CaBe$_{2}$P$_{2}$ (P$\bar{3}$m1)
functional: GGA-PBEsol
lowest optical phonon at the zone centre (negative if imaginary): 141.2 cm⁻¹
mean linear thermal expansion coefficient at 300 K: 9.845 10⁻⁶/K
thermal expansion coefficient across the c axis at 300 K: 9.022 10⁻⁶/K
thermal expansion coefficient along the c axis at 300 K: 11.49 10⁻⁶/K
mean Grüneisen parameter at 300 K: 1.180
heat capacity at constant pressure at 300 K: 101.75 J/(mol K)

Sr$_{2}$PtPd (Fm$\bar{3}$m)
functional: PET-OMAD-S (machine-learned potential)
lowest optical phonon at the zone centre (negative if imaginary): 58.92 cm⁻¹
mean linear thermal expansion coefficient at 300 K: 17.96 10⁻⁶/K
mean Grüneisen parameter at 300 K: 1.715
heat capacity at constant pressure at 300 K: 100.80 J/(mol K)
entropy at 298.15 K: 197.84 J/(mol K)

LuBO$_{3}$ (Pmmn)
functional: GGA-PBEsol
lowest optical phonon at the zone centre (negative if imaginary): 84.51 cm⁻¹
mean linear thermal expansion coefficient at 300 K: 3.971 10⁻⁶/K
mean Grüneisen parameter at 300 K: 0.685
heat capacity at constant pressure at 300 K: 83.75 J/(mol K)
entropy at 298.15 K: 93.10 J/(mol K)
measured: LuBO3 (calcite, R-3c): linear thermal expansion coefficient 13 10⁻⁶/K (along c)

CsMg$_{4}$As$_{3}$ (P4/mmm)
functional: r²SCAN
lowest optical phonon at the zone centre (negative if imaginary): 41.74 cm⁻¹
mean linear thermal expansion coefficient at 300 K: 19.55 10⁻⁶/K
thermal expansion coefficient across the c axis at 300 K: 15.31 10⁻⁶/K
thermal expansion coefficient along the c axis at 300 K: 28.02 10⁻⁶/K
mean Grüneisen parameter at 300 K: 1.173
heat capacity at constant pressure at 300 K: 189.52 J/(mol K)

GeSi$_{3}$ (Fmm2)
functional: PET-OMAD-S (machine-learned potential)
lowest optical phonon at the zone centre (negative if imaginary): 115.4 cm⁻¹
mean linear thermal expansion coefficient at 300 K: 3.722 10⁻⁶/K
mean Grüneisen parameter at 300 K: 0.528
heat capacity at constant pressure at 300 K: 84.04 J/(mol K)
entropy at 298.15 K: 96.08 J/(mol K)

Y$_{2}$PtAg (Fm$\bar{3}$m)
functional: GGA-PBEsol
lowest optical phonon at the zone centre (negative if imaginary): 52.83 cm⁻¹
mean linear thermal expansion coefficient at 300 K: 13.65 10⁻⁶/K
mean Grüneisen parameter at 300 K: 2.119
heat capacity at constant pressure at 300 K: 101.96 J/(mol K)
entropy at 298.15 K: 189.92 J/(mol K)

AuBS$_{2}$ (P2$_{1}$)
functional: PET-OMAD-S (machine-learned potential)
lowest optical phonon at the zone centre (negative if imaginary): 52.26 cm⁻¹
mean linear thermal expansion coefficient at 300 K: 7.138 10⁻⁶/K
mean Grüneisen parameter at 300 K: 0.680
heat capacity at constant pressure at 300 K: 80.80 J/(mol K)
entropy at 298.15 K: 107.76 J/(mol K)

Cd$_{3}$ZnTe$_{4}$ (P$\bar{4}$m2)
functional: GGA-PBEsol
lowest optical phonon at the zone centre (negative if imaginary): 34.53 cm⁻¹
mean linear thermal expansion coefficient at 300 K: 5.988 10⁻⁶/K
mean Grüneisen parameter at 300 K: 0.631
heat capacity at constant pressure at 300 K: 194.96 J/(mol K)
entropy at 298.15 K: 367.44 J/(mol K)

CuInS$_{2}$ (R3m)
functional: GGA-PBEsol
lowest optical phonon at the zone centre (negative if imaginary): 41.12 cm⁻¹
mean linear thermal expansion coefficient at 300 K: 8.015 10⁻⁶/K
thermal expansion coefficient across the c axis at 300 K: 7.588 10⁻⁶/K
thermal expansion coefficient along the c axis at 300 K: 8.870 10⁻⁶/K
mean Grüneisen parameter at 300 K: 0.935
heat capacity at constant pressure at 300 K: 92.44 J/(mol K)

HgCd$_{2}$S$_{3}$ (I$\bar{4}$m2)
functional: PET-OMAD-S (machine-learned potential)
lowest optical phonon at the zone centre (negative if imaginary): 33.19 cm⁻¹
mean linear thermal expansion coefficient at 300 K: 3.239 10⁻⁶/K
mean Grüneisen parameter at 300 K: 0.374
heat capacity at constant pressure at 300 K: 139.92 J/(mol K)
entropy at 298.15 K: 234.48 J/(mol K)

Sc$_{2}$AsSe (Pmmn)
functional: r²SCAN
lowest optical phonon at the zone centre (negative if imaginary): 95.39 cm⁻¹
mean linear thermal expansion coefficient at 300 K: 11.29 10⁻⁶/K
mean Grüneisen parameter at 300 K: 1.553
heat capacity at constant pressure at 300 K: 96.12 J/(mol K)
entropy at 298.15 K: 125.28 J/(mol K)

Ta$_{2}$WNb (F$\bar{4}$3m)
functional: r²SCAN
lowest optical phonon at the zone centre (negative if imaginary): 144.7 cm⁻¹
mean linear thermal expansion coefficient at 300 K: 6.123 10⁻⁶/K
mean Grüneisen parameter at 300 K: 1.738
heat capacity at constant pressure at 300 K: 99.44 J/(mol K)
entropy at 298.15 K: 146.80 J/(mol K)

CaAg$_{2}$In (Fm$\bar{3}$m)
functional: r²SCAN
lowest optical phonon at the zone centre (negative if imaginary): 67.52 cm⁻¹
mean linear thermal expansion coefficient at 300 K: 29.10 10⁻⁶/K
mean Grüneisen parameter at 300 K: 2.819
heat capacity at constant pressure at 300 K: 105.64 J/(mol K)
entropy at 298.15 K: 192.28 J/(mol K)

NbRuAs (F-43m)
functional: PET-OMAD-S (machine-learned potential)
lowest optical phonon at the zone centre (negative if imaginary): 195.9 cm⁻¹
mean linear thermal expansion coefficient at 300 K: 7.514 10⁻⁶/K
mean Grüneisen parameter at 300 K: 1.792
heat capacity at constant pressure at 300 K: 70.38 J/(mol K)
entropy at 298.15 K: 87.96 J/(mol K)

CdAlAsSe (R3m)
functional: r²SCAN
lowest optical phonon at the zone centre (negative if imaginary): 52.38 cm⁻¹
mean linear thermal expansion coefficient at 300 K: 5.222 10⁻⁶/K
mean Grüneisen parameter at 300 K: 0.654
heat capacity at constant pressure at 300 K: 92.60 J/(mol K)
entropy at 298.15 K: 136.84 J/(mol K)

ScYO3 (R-3)
functional: r²SCAN
lowest optical phonon at the zone centre (negative if imaginary): 168.1 cm⁻¹
mean linear thermal expansion coefficient at 300 K: 5.880 10⁻⁶/K
mean Grüneisen parameter at 300 K: 1.148
heat capacity at constant pressure at 300 K: 99.30 J/(mol K)
entropy at 298.15 K: 92.45 J/(mol K)

AgZr$_{2}$Al (P4/mmm)
functional: r²SCAN
lowest optical phonon at the zone centre (negative if imaginary): 111.3 cm⁻¹
mean linear thermal expansion coefficient at 300 K: 10.27 10⁻⁶/K
mean Grüneisen parameter at 300 K: 1.637
heat capacity at constant pressure at 300 K: 97.48 J/(mol K)
entropy at 298.15 K: 137.96 J/(mol K)

Mg$_{3}$Ga (Pm$\bar{3}$m)
functional: PET-OMAD-S (machine-learned potential)
lowest optical phonon at the zone centre (negative if imaginary): 127.2 cm⁻¹
mean linear thermal expansion coefficient at 300 K: 33.07 10⁻⁶/K
mean Grüneisen parameter at 300 K: 2.046
heat capacity at constant pressure at 300 K: 100.40 J/(mol K)
entropy at 298.15 K: 141.80 J/(mol K)

AlVO$_{4}$ (Cmcm)
functional: r²SCAN
lowest optical phonon at the zone centre (negative if imaginary): 187.0 cm⁻¹
mean linear thermal expansion coefficient at 300 K: 5.499 10⁻⁶/K
mean Grüneisen parameter at 300 K: 0.746
heat capacity at constant pressure at 300 K: 101.34 J/(mol K)
entropy at 298.15 K: 81.30 J/(mol K)

TaWAs$_{2}$ (Imm2)
functional: PET-OMAD-S (machine-learned potential)
lowest optical phonon at the zone centre (negative if imaginary): 116.0 cm⁻¹
mean linear thermal expansion coefficient at 300 K: 6.877 10⁻⁶/K
mean Grüneisen parameter at 300 K: 1.694
heat capacity at constant pressure at 300 K: 93.76 J/(mol K)
entropy at 298.15 K: 126.36 J/(mol K)

RuSi (Pnma)
functional: PET-OMAD-S (machine-learned potential)
lowest optical phonon at the zone centre (negative if imaginary): 137.9 cm⁻¹
mean linear thermal expansion coefficient at 300 K: 6.929 10⁻⁶/K
mean Grüneisen parameter at 300 K: 1.714
heat capacity at constant pressure at 300 K: 43.76 J/(mol K)
entropy at 298.15 K: 45.58 J/(mol K)

AgAl3As2Te2 (P-4m2)
functional: r²SCAN
lowest optical phonon at the zone centre (negative if imaginary): 33.93 cm⁻¹
mean linear thermal expansion coefficient at 300 K: 5.880 10⁻⁶/K
mean Grüneisen parameter at 300 K: 0.741
heat capacity at constant pressure at 300 K: 183.52 J/(mol K)
entropy at 298.15 K: 272.96 J/(mol K)

GaB$_{2}$NAs$_{2}$ (P3m1)
functional: PET-OMAD-S (machine-learned potential)
lowest optical phonon at the zone centre (negative if imaginary): 95.02 cm⁻¹
mean linear thermal expansion coefficient at 300 K: 4.882 10⁻⁶/K
thermal expansion coefficient across the c axis at 300 K: 5.374 10⁻⁶/K
thermal expansion coefficient along the c axis at 300 K: 3.898 10⁻⁶/K
mean Grüneisen parameter at 300 K: 0.867
heat capacity at constant pressure at 300 K: 106.62 J/(mol K)

MgZnO2 (I41/amd)
functional: GGA-PBEsol
lowest optical phonon at the zone centre (negative if imaginary): 158.2 cm⁻¹
mean linear thermal expansion coefficient at 300 K: 12.19 10⁻⁶/K
mean Grüneisen parameter at 300 K: 1.815
heat capacity at constant pressure at 300 K: 82.16 J/(mol K)
entropy at 298.15 K: 75.20 J/(mol K)

LiPtIn2 (Fm-3m)
functional: GGA-PBEsol
lowest optical phonon at the zone centre (negative if imaginary): 113.0 cm⁻¹
mean linear thermal expansion coefficient at 300 K: 16.20 10⁻⁶/K
mean Grüneisen parameter at 300 K: 2.124
heat capacity at constant pressure at 300 K: 97.48 J/(mol K)
entropy at 298.15 K: 154.08 J/(mol K)

BaSO$_{3}$ (P2$_{1}$/m)
functional: GGA-PBEsol
lowest optical phonon at the zone centre (negative if imaginary): 76.88 cm⁻¹
mean linear thermal expansion coefficient at 300 K: 19.71 10⁻⁶/K
mean Grüneisen parameter at 300 K: 1.606
heat capacity at constant pressure at 300 K: 96.15 J/(mol K)
entropy at 298.15 K: 121.35 J/(mol K)

HfNH (F$\bar{4}$3m)
functional: r²SCAN
lowest optical phonon at the zone centre (negative if imaginary): 388.5 cm⁻¹
mean linear thermal expansion coefficient at 300 K: 5.695 10⁻⁶/K
mean Grüneisen parameter at 300 K: 1.642
heat capacity at constant pressure at 300 K: 42.18 J/(mol K)
entropy at 298.15 K: 45.63 J/(mol K)

AuAg (R$\bar{3}$m)
functional: GGA-PBEsol
lowest optical phonon at the zone centre (negative if imaginary): 74.17 cm⁻¹
mean linear thermal expansion coefficient at 300 K: 15.22 10⁻⁶/K
thermal expansion coefficient across the c axis at 300 K: 15.24 10⁻⁶/K
thermal expansion coefficient along the c axis at 300 K: 15.18 10⁻⁶/K
mean Grüneisen parameter at 300 K: 2.782
heat capacity at constant pressure at 300 K: 50.96 J/(mol K)
measured: Au0.5Ag0.5 (alloy, Fm-3m): linear thermal expansion coefficient 16.4 10⁻⁶/K (273 to 373 K, weighing in water at several temperatures)

WZ AlAs
functional: r²SCAN
lowest optical phonon at the zone centre (negative if imaginary): 76.61 cm⁻¹
mean linear thermal expansion coefficient at 300 K: 4.146 10⁻⁶/K
thermal expansion coefficient across the c axis at 300 K: 4.174 10⁻⁶/K
thermal expansion coefficient along the c axis at 300 K: 4.092 10⁻⁶/K
mean Grüneisen parameter at 300 K: 0.596
heat capacity at constant pressure at 300 K: 44.00 J/(mol K)
measured: AlAs (F-43m): Grüneisen parameter 0.66 (high-temperature value, thermal expansion), heat capacity 10.95 cal/(mol K) (298 K); AlAs (sphalerite, F-43m): linear thermal expansion coefficient 5.2 10⁻⁶/K (300 to 1100 K, mean, from lattice parameter data)

MgYAg$_{2}$ (Fm$\bar{3}$m)
functional: r²SCAN
lowest optical phonon at the zone centre (negative if imaginary): 73.28 cm⁻¹
mean linear thermal expansion coefficient at 300 K: 16.55 10⁻⁶/K
mean Grüneisen parameter at 300 K: 1.840
heat capacity at constant pressure at 300 K: 101.00 J/(mol K)
entropy at 298.15 K: 172.96 J/(mol K)

ScRhTe (F-43m)
functional: PET-OMAD-S (machine-learned potential)
lowest optical phonon at the zone centre (negative if imaginary): 162.0 cm⁻¹
mean linear thermal expansion coefficient at 300 K: 11.15 10⁻⁶/K
mean Grüneisen parameter at 300 K: 1.911
heat capacity at constant pressure at 300 K: 72.12 J/(mol K)
entropy at 298.15 K: 100.26 J/(mol K)

Ti$_{2}$MoAl (P4/mmm)
functional: PET-OMAD-S (machine-learned potential)
lowest optical phonon at the zone centre (negative if imaginary): 169.2 cm⁻¹
mean linear thermal expansion coefficient at 300 K: 8.424 10⁻⁶/K
mean Grüneisen parameter at 300 K: 1.395
heat capacity at constant pressure at 300 K: 91.36 J/(mol K)
entropy at 298.15 K: 104.52 J/(mol K)